Calculated properties

r2SCAN meta-GGA gives monoclinic YRh3As2 (C2/m) an energy above the hull (EAH) of 1 meV/atom, a crystal binding energy relative to isolated atoms of 5.30 eV atom⁻¹, a density of states at the Fermi energy of 0.28 per eV per atom, a band-structure Sommerfeld coefficient γ_band of 4.02 mJ/(mol K²) and a density ρ of 9.08 g/cm³.
r2SCAN meta-GGA gives Cu8Ga2Si (C2/m) an energy above the hull (EAH) of 33 meV/atom, a crystal binding energy relative to isolated atoms of 3.84 eV atom⁻¹, a density of states at the Fermi energy of 0.25 per eV per atom, a band-structure Sommerfeld coefficient γ_band of 6.5 mJ/(mol K²) and a density ρ of 8.46 g/cm³.
r²SCAN, harmonic, at constant volume gives hexagonal Sc3GaN2 (P6_3/mmc) (element: Ga, at: M) an isochoric heat capacity at 298 K from r2SCAN harmonic lattice dynamics of 121.8 J/(mol K).
PBEsol+DMFT predicts that tetragonal AlMoPt6 (P4/mmm) has a coefficient of the T-linear term in the electronic heat capacity of 17.408 mJ/(mol K²).
r2SCAN meta-GGA predicts that SrBiCuOSe2 (P21/m) has a CV at 50 K of 63.0 J/(mol K), a CV at 100 K of 105.0 J/(mol K), a CV at 200 K of 131.4 J/(mol K), a CV at 298 K of 140.4 J/(mol K), a CV at 600 K of 147.0 J/(mol K) and a CV at 1000 K of 148.8 J/(mol K).
PBEsol+DMFT predicts that monoclinic Fe2CoMn3 (P2/m) (at 8 GPa) has a coefficient of the T-linear term in the electronic heat capacity of 35.520 mJ/(mol K²).
a learned potential, harmonic, at constant volume, on a structure that the potential relaxed and DFT didn't predicts that hexagonal BaPt3Ge2 (P6/mmm) has a lattice specific heat Cv at 298 K (harmonic phonons, ML potential) of 145.2 J/(mol K).
r2SCAN meta-GGA gives orthorhombic VRh5 (Cmmm) an energy above the hull (EAH) of 0.0 meV/atom, a crystal binding energy relative to isolated atoms of 5.60 eV atom⁻¹, a density of states at the Fermi energy of 0.71 per eV per atom, a band-structure Sommerfeld coefficient γ_band of 10.02 mJ/(mol K²) and a density ρ of 11.56 g/cm³.
r²SCAN, harmonic, at constant volume predicts that monoclinic IrAl2Si2 (C2/m) has an isochoric heat capacity at 298 K from r2SCAN harmonic lattice dynamics of 109.5 J/(mol K).
PBEsol+DMFT predicts that Sr3Ru2O7 (I4/mmm) (+5.4% shear strain between [110] and [001]) has a coefficient of the T-linear term in the electronic heat capacity of 60.71 mJ/(mol K²). When unstrained Sr3Ru2O7 (Ccce) is measured, the Sommerfeld coefficient is 220 mJ/(mol K²) (zero field, specific heat).
r²SCAN+U gives rhombohedral In2CrVO6 (R3) a CV at 50 K of 22 J/(mol K), a CV at 100 K of 68 J/(mol K), a CV at 200 K of 149 J/(mol K), a CV at 298 K of 191 J/(mol K), a CV at 600 K of 232 J/(mol K) and a CV at 1000 K of 243 J/(mol K).
r2SCAN meta-GGA predicts that orthorhombic SrPdGa (Pnma) has an energy above the hull (EAH) of 43 meV/atom, a crystal binding energy relative to isolated atoms of 3.59 eV atom⁻¹, a density of states at the Fermi energy of 0.59 per eV per atom, a band-structure Sommerfeld coefficient γ_band of 4.17 mJ/(mol K²) and a density ρ of 6.54 g/cm³.
r2SCAN meta-GGA predicts that tetragonal EuNi2Si2 (I4/mmm) has an energy above the hull (EAH) of 0.0 meV/atom, a crystal binding energy relative to isolated atoms of 4.85 eV atom⁻¹, a density of states at the Fermi energy of 0.87 per eV per atom, a band-structure Sommerfeld coefficient γ_band of 10.20 mJ/(mol K²) and a density ρ of 6.95 g/cm³.
PBEsol+DMFT predicts that orthorhombic Cr2B (+1.2% biaxial strain in the (001) plane) has a coefficient of the T-linear term in the electronic heat capacity of 8.439 mJ/(mol K²). Measurements on Cr2B (Fddd) find a Sommerfeld coefficient of 11.1 mJ/(mol K²) (from 2 to 10 K, from the heat capacity, on a polycrystal).
r²SCAN+rVV10 gives tetragonal PtTeCl (P4_2/mmc) an energy above the hull (EAH) of 0.0 meV/atom, a crystal binding energy relative to isolated atoms of 3.89 eV atom⁻¹, a density of states at the Fermi energy of 0.25 per eV per atom, a band-structure Sommerfeld coefficient γ_band of 1.77 mJ/(mol K²), a density ρ of 7.72 g/cm³ and a heat of formation with spin-orbit effects included of -0.545 eV atom⁻¹.
r²SCAN+U gives monoclinic Rb3FeO3 (C2/m) a CV at 50 K of 60.2 J/(mol K), a CV at 100 K of 102.2 J/(mol K), a CV at 200 K of 138.6 J/(mol K), a CV at 298 K of 154.0 J/(mol K), a CV at 600 K of 168.7 J/(mol K) and a CV at 1000 K of 172.2 J/(mol K).
r2SCAN meta-GGA gives monoclinic YAg3P2S8 (C2/c) a CV at 50 K of 108 J/(mol K), a CV at 100 K of 192 J/(mol K), a CV at 200 K of 274 J/(mol K), a CV at 298 K of 308 J/(mol K), a CV at 600 K of 337 J/(mol K) and a CV at 1000 K of 344 J/(mol K).
r2SCAN meta-GGA predicts that orthorhombic Ti8WSb2 (Immm) has an energy above the hull (EAH) of 90 meV/atom, a crystal binding energy relative to isolated atoms of 4.84 eV atom⁻¹, a density of states at the Fermi energy of 0.62 per eV per atom, a band-structure Sommerfeld coefficient γ_band of 16.1 mJ/(mol K²), a density ρ of 6.81 g/cm³ and a heat of formation with spin-orbit effects included of -0.236 eV atom⁻¹.
r²SCAN, harmonic, at constant volume gives tetragonal Zr3Al (I4/mmm) an isochoric heat capacity at 298 K from r2SCAN harmonic lattice dynamics of 94.0 J/(mol K).
r2SCAN meta-GGA predicts that tetragonal SrGa6 (P4/mmm) has an energy above the hull (EAH) of 43 meV/atom, a crystal binding energy relative to isolated atoms of 2.99 eV atom⁻¹, a density of states at the Fermi energy of 0.30 per eV per atom, a band-structure Sommerfeld coefficient γ_band of 4.90 mJ/(mol K²) and a density ρ of 5.75 g/cm³.
r2SCAN meta-GGA predicts that tetragonal BaMgAgSn2 (I-4m2) has an energy above the hull (EAH) of 0.0 meV/atom, a crystal binding energy relative to isolated atoms of 3.14 eV atom⁻¹, a density of states at the Fermi energy of 0.25 per eV per atom, a band-structure Sommerfeld coefficient γ_band of 3.00 mJ/(mol K²), a density ρ of 6.01 g/cm³ and a heat of formation with spin-orbit effects included of -0.518 eV atom⁻¹.
r2SCAN meta-GGA predicts that orthorhombic Cu4Te5Se (Pmmn) has an energy above the hull (EAH) of 84 meV/atom, a crystal binding energy relative to isolated atoms of 2.96 eV atom⁻¹, a density of states at the Fermi energy of 0.58 per eV per atom, a band-structure Sommerfeld coefficient γ_band of 13.7 mJ/(mol K²), a density ρ of 6.72 g/cm³ and a heat of formation with spin-orbit effects included of -0.011 eV atom⁻¹.
r2SCAN meta-GGA predicts that HfMn6Sn6 (P6/mmm) has an energy above the hull (EAH) of 13 meV/atom, a crystal binding energy relative to isolated atoms of 3.58 eV atom⁻¹, a density of states at the Fermi energy of 0.77 per eV per atom, a band-structure Sommerfeld coefficient γ_band of 23.5 mJ/(mol K²), a density ρ of 8.34 g/cm³ and a heat of formation with spin-orbit effects included of -0.093 eV atom⁻¹.
r2SCAN meta-GGA gives cubic Ta6Ni16Ge7 (Fm-3m) an energy above the hull (EAH) of 0.0 meV/atom, a crystal binding energy relative to isolated atoms of 5.52 eV atom⁻¹, a density of states at the Fermi energy of 0.62 per eV per atom, a band-structure Sommerfeld coefficient γ_band of 42.3 mJ/(mol K²), a density ρ of 11.58 g/cm³ and a heat of formation with spin-orbit effects included of -0.374 eV atom⁻¹.